Calculated properties

* Ge3S4Te2 (P3m1): r²SCAN+D3(BJ) average volume per atom 22.2 Å³/atom
* Ca4Ir4Si3Ge (R3): HSE06 average volume per atom 21.4 Å³/atom
* NbON (P2_1/m): r2SCAN average volume per atom 10.8 Å³/atom; vs measured: NbON (P21/c): volume = 10.65 Å³/atom (diffraction)
* Ni3Zn3Ga (R-3m): PBEsol average volume per atom 12.8 Å³/atom
* ScPtSn (F-43m): r2SCAN average volume per atom 21.7 Å³/atom; vs measured: ScPtSn (P-62c): volume = 19.13 Å³/atom (diffraction)
* Ni3RuSi4 (Pm): r2SCAN average volume per atom 12.3 Å³/atom
* PbFCl-type LaSeF: r2SCAN average volume per atom 20.6 Å³/atom
* Bi5Ge2O12 (C2/m): r2SCAN average volume per atom 13.9 Å³/atom
* Sr6PbFe4O10Cl6 (P4/mmm): r²SCAN+U average volume per atom 18.1 Å³/atom
* Mg3P2O8 (Cmce), +2% biaxial strain in the (001) plane: PBEsol average volume per atom 10.1 Å³/atom; vs measured: unstrained Mg3P2O8 (P21/c): volume = 12.18 Å³/atom (diffraction)
* Ra3Al2Ge2 (Immm): r2SCAN average volume per atom 34.4 Å³/atom
* InAu2Bi (Pm): MACE-MPA-0 (machine-learned potential) (remark: doubtful: it relaxed to a cell whose proportions differ from the given one's by over 8%) average volume per atom 23.6 Å³/atom
* Ag5Pt5Sn2 (Pmmm): PBEsol average volume per atom 16.6 Å³/atom
* CoTi3Sn2(PO4)6 (P1): r²SCAN+U average volume per atom 13.0 Å³/atom
* CaSnSe2 (P4/nmm): r²SCAN+rVV10 average volume per atom 26.5 Å³/atom
* β-LaB5O9: r2SCAN average volume per atom 9.9 Å³/atom; vs measured: volume = 9.90 Å³/atom (diffraction)
* FeRhIr2 (C2/m): r2SCAN average volume per atom 13.7 Å³/atom
* CaIrPtGa2 (P4/nmm): r2SCAN average volume per atom 18.3 Å³/atom
* La7Sn3N2 (Cmmm): r2SCAN average volume per atom 27.6 Å³/atom
* ErPdTl (P-62m): r2SCAN average volume per atom 21.5 Å³/atom; vs measured: volume = 21.24 Å³/atom (diffraction)
* Pb2CdTe3 (Immm): vdW-DF-C09 average volume per atom 31.8 Å³/atom
* In2Al3As3P2 (R3m), at 1.5 GPa: GFN1-xTB (tight binding) average volume per atom 22.7 Å³/atom
* SrCaAuZn (Amm2): PBEsol average volume per atom 27.1 Å³/atom
* LaYO2 (R-3m): SevenNet-0+D3(BJ) (machine-learned potential) average volume per atom 20.5 Å³/atom